Formula & Symmetry & Case & Theory & Volume [Å³/atom] & experiment \\
\hline
NbLaSr2O6 & I4/m & - & DFT-HSE06 & 15.1 & - \\
La2MgPt3Sn4 & P-4m2 & - & DFT-r2SCAN & 23.2 & - \\
ScGa2AlN4 & Cmmm & +1% biaxial strain in the (010) plane & PET-MAD-S 1.6 (machine-learned potential) & 9.7 & - \\
VNbTa4N6 & P-6 & - & DFT (LDA) & 10.7 & - \\
HfTaZrSi6 & P2 & - & r2SCAN+D3(BJ) & 15.3 & - \\
Ga6N2P3As & P3m1 & - & DFT-r2SCAN & 17.6 & - \\
Na6HF5 & C2/m & - & DFT-r2SCAN & 12.3 & - \\
Zn4Mg8La & I4/mmm & - & DFT-r2SCAN & 20.3 & - \\
B2 RhGa & Pm-3m & - & DFT-PBEsol & 13.4 & volume = 13.55 Å³/atom (diffraction) \\
TaVC2 & P4mm & - & PET-OMAD-S (machine-learned potential) & 10.0 & - \\
SnMgF6 & Fm-3m & - & PET-OMat-S (machine-learned potential) & 16.0 & - \\
Fe2YBaO5 & Pmma & - & r2SCAN+U & 13.0 & volume = 12.97 Å³/atom (diffraction) \\